At the r²SCAN and r²SCAN+rVV10 level, Mg4ZnSe5 [R3m] shows a high-frequency dielectric constant of 4.64, a lattice contribution to the permittivity ε_latt of 2.58, an index of refraction (n) of 2.15, a double refraction of 0.032, a reflectance in the transparent region below the gap of 0.134 and an electronic polarizability volume of 33.1 Å³ per formula unit.

At the r2SCAN meta-GGA level, RuGa3 [P42/mnm] shows a high-frequency dielectric constant of 17.8, a lattice contribution to the permittivity ε_latt of 16.4, an index of refraction (n) of 4.22, a double refraction of 0.128, a reflectance in the transparent region below the gap of 0.381 and an electronic polarizability volume of 14.2 Å³ per formula unit.

According to r²SCAN and r²SCAN+rVV10, Al2TeSe2 [I41md] has a high-frequency dielectric constant of 5.48, a lattice contribution to the permittivity ε_latt of 2.18, an index of refraction (n) of 2.34, a double refraction of 0.062, a reflectance in the transparent region below the gap of 0.161 and an electronic polarizability volume of 20.2 Å³ per formula unit.

According to r2SCAN meta-GGA, AlVO4 [P-1, #2] has a high-frequency dielectric constant of 3.61, a lattice contribution to the permittivity ε_latt of 5.04, an index of refraction (n) of 1.90, a double refraction of 0.027, a reflectance in the transparent region below the gap of 0.096 and an electronic polarizability volume of 7.86 Å³ per formula unit.

According to HSE06 hybrid DFT, eitelite Na2Mg(CO3)2 has a high-frequency dielectric constant of 2.38, an index of refraction (n) of 1.54, a double refraction of 0.147, a reflectance in the transparent region below the gap of 0.045 and an electronic polarizability volume of 8.55 Å³ per formula unit. Experiment gives it a refractive index of 1.605 (at 589 nm, in the basal plane).

According to HSE06 hybrid DFT, SrGeN2 [I-42d, #122] has a high-frequency dielectric constant of 5.03, an index of refraction (n) of 2.24, a double refraction of 0.100, a reflectance in the transparent region below the gap of 0.147 and an electronic polarizability volume of 7.84 Å³ per formula unit.

According to HSE06 hybrid DFT, AsS2 [C2, #5] has a high-frequency dielectric constant of 6.68, an index of refraction (n) of 2.58, a double refraction of 0.671, a reflectance in the transparent region below the gap of 0.195 and an electronic polarizability volume of 11.0 Å³ per formula unit.

According to HSE06 hybrid DFT, Y2Co(SO4)2(TeO3)2 [P-1, #2] has a high-frequency dielectric constant of 3.17, an index of refraction (n) of 1.78, a double refraction of 0.101, a reflectance in the transparent region below the gap of 0.079 and an electronic polarizability volume of 28.7 Å³ per formula unit.

According to r²SCAN+U and HSE06, YCrIrO6 [P-31c, #163] has a high-frequency dielectric constant of 7.28, a lattice contribution to the permittivity ε_latt of 13.5, an index of refraction (n) of 2.70, a double refraction of 0.559, a reflectance in the transparent region below the gap of 0.211 and an electronic polarizability volume of 17.5 Å³ per formula unit.

According to r2SCAN meta-GGA, InBS2 [R-3m, #166] has a high-frequency dielectric constant of 7.85, a lattice contribution to the permittivity ε_latt of 18.0, an index of refraction (n) of 2.80, a double refraction of 0.209, a reflectance in the transparent region below the gap of 0.225 and an electronic polarizability volume of 13.9 Å³ per formula unit.

At the r²SCAN and r²SCAN+rVV10 level, BaSeS3 [Pnma, #62] shows a high-frequency dielectric constant of 5.90, a lattice contribution to the permittivity ε_latt of 5.06, an index of refraction (n) of 2.43, a double refraction of 0.261, a reflectance in the transparent region below the gap of 0.174 and an electronic polarizability volume of 19.5 Å³ per formula unit.

According to r²SCAN and HSE06, sternbergite (AgFe2S3) has a high-frequency dielectric constant of 7.83, a lattice contribution to the permittivity ε_latt of 2.52, an index of refraction (n) of 2.80, a double refraction of 0.519, a reflectance in the transparent region below the gap of 0.224 and an electronic polarizability volume of 20.5 Å³ per formula unit.

According to HSE06 hybrid DFT, YAgSnTe3 [P21/m] has a high-frequency dielectric constant of 12.4, an index of refraction (n) of 3.52, a double refraction of 0.440, a reflectance in the transparent region below the gap of 0.311 and an electronic polarizability volume of 34.0 Å³ per formula unit.

At the HSE06 hybrid DFT level, Bi2CdO4 [I41/amd] shows a high-frequency dielectric constant of 4.22, a lowest optical phonon frequency ω_opt(Γ) of 21 cm-1 and a maximum zone-center phonon frequency with LO-TO splitting of 694 cm-1.

At the HSE06 hybrid DFT level, Ag3TaTe2Se2 [Cmm2, #35] shows a high-frequency dielectric constant of 5.62, an index of refraction (n) of 2.37, a double refraction of 0.063, a reflectance in the transparent region below the gap of 0.166 and an electronic polarizability volume of 35.3 Å³ per formula unit.

According to r²SCAN+rVV10 and HSE06, Cu(AsF6)2 [P-1] has a high-frequency dielectric constant of 2.16, a lattice contribution to the permittivity ε_latt of 2.16, an index of refraction (n) of 1.47, a double refraction of 0.033, a reflectance in the transparent region below the gap of 0.036 and an electronic polarizability volume of 11.7 Å³ per formula unit.

According to HSE06 hybrid DFT, BaNiRuO6 [C2, #5] has a high-frequency dielectric constant of 6.51, an index of refraction (n) of 2.55, a double refraction of 0.941, a reflectance in the transparent region below the gap of 0.191 and an electronic polarizability volume of 19.7 Å³ per formula unit.

According to r2SCAN meta-GGA, Ca2La2MgTi3O12 [P1] has a high-frequency dielectric constant of 5.08, a lattice contribution to the permittivity ε_latt of 108, an index of refraction (n) of 2.25, a double refraction of 0.036, a reflectance in the transparent region below the gap of 0.148 and an electronic polarizability volume of 32.3 Å³ per formula unit.

According to HSE06 hybrid DFT, CsTbS2 [P63/mmc] has a high-frequency dielectric constant of 4.54, an index of refraction (n) of 2.13, a double refraction of 0.110, a reflectance in the transparent region below the gap of 0.131 and an electronic polarizability volume of 14.9 Å³ per formula unit.

According to r2SCAN meta-GGA, CaSnO3 [Imma, #74] has a high-frequency dielectric constant of 3.90, an index of refraction (n) of 1.98, a double refraction of 0.018, a reflectance in the transparent region below the gap of 0.107, an electronic polarizability volume of 7.35 Å³ per formula unit and a maximum polar-mode LO frequency ω_LO of 766 cm-1.

According to HSE06 hybrid DFT, Ag3PO4 [I-42m, #121] has a high-frequency dielectric constant of 3.50, an index of refraction (n) of 1.87, a double refraction of 0.006, a reflectance in the transparent region below the gap of 0.092 and an electronic polarizability volume of 12.4 Å³ per formula unit. In experiments on Ag3PO4 (cubic, H2_1 type), the refractive index is 1.975 (at 589 nm).

At the r²SCAN and r²SCAN+rVV10 level, SnI2 [C2/m] shows a high-frequency dielectric constant of 7.42, an index of refraction (n) of 2.72, a double refraction of 0.286, a reflectance in the transparent region below the gap of 0.214, an electronic polarizability volume of 18.7 Å³ per formula unit and a maximum polar-mode LO frequency ω_LO of 142 cm-1.

At the HSE06 hybrid DFT level, TlF [Pbcm, #57] shows a high-frequency dielectric constant of 4.31, an index of refraction (n) of 2.08, a double refraction of 0.059, a reflectance in the transparent region below the gap of 0.122 and an electronic polarizability volume of 5.12 Å³ per formula unit. In experiments on it, the refractive index is 2.055 (at 589 nm).

At the r²SCAN+U and HSE06 level, Ni5SnO4(BO3)2 [Pnma] shows a high-frequency dielectric constant of 3.88, a lattice contribution to the permittivity ε_latt of 4.58, an index of refraction (n) of 1.97, a double refraction of 0.054, a reflectance in the transparent region below the gap of 0.107 and an electronic polarizability volume of 20.5 Å³ per formula unit.